Within r2SCAN+rVV10, Cs2PbSnI6 (P4/mmm) is found to have a calculated VBM–CBM gap of 0.76 eV. Experiment gives Cs2PbSnI6 (alloy, Pnma) a band gap of 1.35 eV (film, optical absorption onset). Ag5BiSe5 (C2/m) was studied in DFT-HSE06, where its bandgap calculated with spin–orbit coupling (SOC) equals 0.00 eV. Li3UN3 (P-31m) was studied in DFT-HSE06, where its net magnetization equals 0.00 μB per atom. ScZr2Ni4Ge2Si2 (Immm) was studied in DFT-r2SCAN, where its elastic modulus c11 equals 299 GPa, its elastic modulus c12 equals 109 GPa, its elastic modulus c13 equals 90.3 GPa, its elastic modulus c22 equals 276 GPa, its elastic modulus c23 equals 82.6 GPa and its elastic modulus c33 equals 312 GPa. Chlorine incorporated on the oxygen sublattice in calcium peroxide (C2/c) was studied in DFT-HSE06, where its E(+/0) - E_VBM equals 1.40 eV, its E_CBM - E(+/0) equals 3.77 eV, its E(0/-) - E_VBM equals 1.89 eV and its E_CBM - E(0/-) equals 3.28 eV. Within DFT-r2SCAN, HfP2O7 (Pa-3) is found to have an elastic modulus c11 of 250 GPa, an elastic modulus c12 of 86.4 GPa and an elastic modulus c44 of 41.2 GPa. Within DFT-r2SCAN, Y3Ir2Ge4 (C2/m) is found to have a real dielectric function ε1(633 nm) of 6.1 and an absorptive part ε2 of the complex permittivity for 633 nm light of 18. molybdenum tetrabromide (C2/m) ([001] axis strained uniaxially by +0.8%) was studied in PBEsol+DMFT, where its largest persistent d-electron local moment in the paramagnet equals 0.797 μ_B, its max. instantaneous d moment equals 1.878 μ_B and its quasiparticle mass renormalisation equals 1.636. SrCaGa2Sn2 (P63/mmc) was studied in DFT-r2SCAN, where its ρλ product along the least favorable axis equals 120 ×10⁻¹⁶ Ω m². Within DFT-HSE06, a (100)-oriented surface of Ba2Cu(PO4)2 (C2/m) (top layer half a plane of Cu, then O, from the bulk band edges) is found to have a valence band maximum below the vacuum level of 7.49 eV. Within DFT-r2SCAN, Zn2FeH6 (Fm-3m) is found to have an average volume per atom of 6.7 Å³/atom. Within DFT-HSE06, Ca2InGaSe5 (Cmc21) is found to have a calculated Eg (direct) of 2.13 eV and a bandgap calculated with spin–orbit coupling (SOC) of 1.95 eV.